DFT results

Y<sub>2</sub>Ru<sub>2</sub>Al intermetallic [Immm]; DFT-r2SCAN; √⟨u_a²⟩ of Al at 298 K: 0.084 Å; root-mean-square displacement of aluminum atoms along b at 298 K: 0.100 Å; rms thermal displacement of Al atoms parallel to c at 298 K: 0.092 Å
TiIn<sub>2</sub>Br<sub>2</sub>I<sub>4</sub> [C2/m]; DFT-HSE06; theoretical direct band gap: 1.783 eV; reciprocal of the direction-averaged inverse hole effective mass: 0.655 m_e
Hf3ZrS8 [R-3m], Hf on Zr's site, in the growth that favours it most; r²SCAN+rVV10 with HSE06 band edges; midgap formation energy: -0.05 eV
zircon-structured HfSiO<sub>4</sub>(100) with a Ni(001) overlayer; r²SCAN+rVV10 with HSE06 band edges; n-type Schottky barrier: 2.79 eV
SnBeAsP [Cc]; HSE06 with spin-orbit coupling where it matters, over all directions; CBM effective mass: 0.34 m_e
R-3m PtTe(0001) on R-3m SrUO4(01-12); r²SCAN+rVV10; smallest cross-interface atomic separation: 3.30 Å; interfacial dipole: -0.17 eV
Na<sub>8</sub>GeAs<sub>4</sub> [Fd-3m], Ge<sub>Na</sub>, Wyckoff position 48f (0.4, 0.12, 0.12), at the chemical potential limit most favorable to the defect; r²SCAN with HSE06 band edges; midgap formation energy: 0.14 eV
silver copper nickel oxide (AgCuNiO<sub>4</sub>) [P2/m]; DFT-r2SCAN; G-modulus: 38 GPa; elastic modulus (E): 95 GPa
carbon tetrafluoride [C2/c], at a pressure of 4 GPa; vdW-DF2 (remark: without LO-TO splitting); top zone-centre optical mode: 1191 1/cm
ZrZn7 [P4/mmm]; DFT-r2SCAN; Re(ε) at 633 nm: -2.8; imaginary part of the dielectric constant at a wavelength of 633 nm: 37
Pb<sub>4</sub>SSe<sub>2</sub>Te [C2/m]; DFT-HSE06; formation energy per atom: -0.54 eV/atom
magnesium germanium nitride [R3m], +0.5% axial strain in the [0001] direction; DFT-PBEsol; energy difference ΔE with respect to the unstrained lattice: 0.247 meV per atom; longitudinal stress in uniaxial tension (+) or compression (−): 1.389 GPa
Pd<sub>4</sub>AuBi intermetallic [C2/m]; DFT-r2SCAN; 46 component of the elastic stiffness tensor in Voigt notation: -14.2 GPa
Sn<sub>5</sub>Se<sub>4</sub>S [I4/mmm]; r²SCAN+rVV10; ratio of bulk modulus to shear modulus: 1.75; longitudinal wave velocity: 4.08 km/s; transverse elastic wave velocity v<sub>t</sub>: 2.32 km/s; Debye velocity: 2.58 km/s; Debye temperature: 259 K; amorphous limit of the lattice thermal conductivity: 0.55 W/mK
6H-SiC(0001)/VSb<sub>2</sub> interface; r²SCAN with HSE06 band edges (remark: this method failed its lab check); n-type Schottky barrier: 0.75 eV; p-type Schottky barrier: 2.16 eV
CrB-type vanadium monoboride; DFT-r2SCAN; mean atomic volume: 9.0 A^3/atom; vs expt.: volume = 9.16 Å³/atom (295 K, diffraction)
Cd<sub>2</sub>SeS [P-4m2], Se<sub>Cd</sub>; r²SCAN+rVV10 with HSE06 band edges (remark: further charges may be stable); zero-phonon line energy E<sub>ZPL</sub> for capture of an electron by the defect with charge +1: 1.25 eV; Franck–Condon shift for electron capture at charge +1: 0.57 eV; average vibrational quantum for electron capture by a centre of charge +1: 20 meV; lower limit on the Huang–Rhys factor for electron capture by a center of charge +1: 28.2; classical activation energy for non-radiative electron capture by a centre of charge +1: 0.20 eV; luminescence band maximum for radiative capture of an electron by the defect with charge +1: 0.68 eV
beta-NiZrH [Cmcm]; DFT-r2SCAN; width of the hyperbolic frequency range: 0.00 eV; mean ε2 over 800–2500 nm (interband only, no Drude term): 32
silver bismuth molybdenum oxide (AgBiMo<sub>4</sub>O<sub>14</sub>) [I4], holes; HSE06 with spin–orbit coupling (remark: The holes are so heavy that they may hop rather than move in bands, which the calculation assumes); Seebeck coefficient at room temperature and a carrier concentration of 1e+18 cm⁻³: 755 μV K⁻¹; Seebeck coefficient at room temperature and a carrier concentration of 1e+19 cm⁻³: 556 μV K⁻¹; Seebeck coefficient at room temperature and a carrier concentration of 1e+20 cm⁻³: 357 μV K⁻¹; Seebeck coefficient at room temperature and a carrier concentration of 1e+21 cm⁻³: 146 μV K⁻¹
C8H8CaO8 [P-1], holes; HSE06 with spin–orbit coupling (remark: The holes are so heavy that they may hop rather than move in bands, which the calculation assumes); peak thermoelectric power factor per relaxation time at room temperature: 0.32 ×10¹⁰ W/(m K² s); peak thermoelectric power factor per relaxation time at 600 K: 0.22 ×10¹⁰ W/(m K² s); peak thermoelectric power factor per relaxation time at 900 K: 0.20 ×10¹⁰ W/(m K² s)
La<sub>2</sub>Al<sub>17</sub> intermetallic [R-3m]; DFT-r2SCAN; interband contribution to ε<sub>2</sub> at 3 eV: 13; interband contribution to ε<sub>2</sub> at 5 eV: 3.8
NpOSe [P4/nmm]; DFT-r2SCAN; plasma frequency: 0.66 eV; root mean square (RMS) electron velocity on the Fermi surface: 2.31 ×10⁵ m/s; ρ<sub>0</sub> × λ: 285 ×10⁻¹⁶ Ω m²; lowest plasma frequency ω<sub>p</sub>: 0.14 eV; largest principal plasma frequency: 0.81 eV; electrical resistivity times electron mean free path (ρ·λ) for transport along the best axis: 195 ×10⁻¹⁶ Ω m²
BaMgAgGa intermetallic [R3m], under uniaxial strain of +3.6% in the [0001] direction, other dimensions fixed; DFT (LDA); N(E) within ~0.2 eV of E<sub>F</sub>: 0.650 states/eV per atom; average v<sub>F</sub>: 3.699 10⁵ m/s
MgCuZn<sub>11</sub> intermetallic [C2/m]; DFT-r2SCAN; Cu NQCC (absolute value): 4.88 MHz; position of the highest-frequency peak in the copper NQR spectrum: 2.44 MHz